Simulation summary

compound & symmetry & system & theory & remark & top optical phonon [cm-1] & experiment \\
\hline
Ca$_{2}$Hf$_{7}$O$_{16}$ & R-3, no. 148 & - & r2SCAN meta-GGA & without LO-TO splitting & 799 & - \\
Cu$_{3}$O$_{4}$Ti & P2$_{1}$/c, no. 14 & - & r2SCAN+U & without LO-TO splitting & 745 & - \\
B$_{2}$N$_{4}$Sr$_{3}$ & Pm-3m, no. 221 & - & r2SCAN meta-GGA & without LO-TO splitting & 1748 & - \\
Y2SiS & R-3m & - & DFT (PBEsol) & without LO-TO splitting & 333 & - \\
Mo$_{2}$N & P6$_{3}$/mmc, no. 194 & - & r2SCAN meta-GGA & without LO-TO splitting & 564 & - \\
Ta2Nb2Pt & Cm & - & DFT (PBEsol) & without LO-TO splitting & 239 & - \\
CoPt2Pd3 & R32 & - & SevenNet-0 (machine-learned potential) & without LO-TO splitting & 173 & - \\
β-cristobalite O$_{2}$Si & I-42d, no. 122 & under biaxial strain of +4.5% in the (110) plane & non-SCC DFTB (tight binding) & without LO-TO splitting & 1186 & unstrained O2Si (P42/mnm): highest zone-centre phonon 966.2 cm⁻¹ (Raman) \\
Al$_{5}$CuHf & P4/mmm, no. 123 & - & DFT (PBEsol) & without LO-TO splitting & 337 & - \\
S$_{2}$SeTe$_{2}$Zn$_{5}$ & R3m, no. 160 & under uniaxial strain of +0.5% in the [1-100] direction & r2SCAN meta-GGA & without LO-TO splitting & 327 & - \\
AgAl$_{2}$Co$_{4}$Cu & Cmmm, no. 65 & under biaxial strain of +4.5% in the (001) plane & r2SCAN meta-GGA & without LO-TO splitting & 327 & - \\
BaHg & Pm-3m & - & DFT (PBEsol) & without LO-TO splitting & 76 & - \\
In$_{2}$Pt & Fm-3m, no. 225 & +2.25% [110] uniaxial strain, lateral dimensions fixed & HSE06 hybrid DFT & without LO-TO splitting & 134 & - \\
scheelite-type CaMoO4 & I41/a & - & r2SCANh & without LO-TO splitting & 916 & highest zone-centre phonon 877 cm⁻¹ (Raman spectroscopy) \\
Lu$_{3}$S$_{2}$Sb$_{2}$Y & Cm, no. 8 & - & r2SCAN meta-GGA & without LO-TO splitting & 260 & - \\
zinc-blende InP & F-43m & -1% biaxial strain in the (110) plane & DFT-LDA & without LO-TO splitting & 314 & unstrained InP (zinc blende, F-43m): highest zone-centre phonon 305 cm⁻¹ (single crystal, 300 K, Raman scattering) \\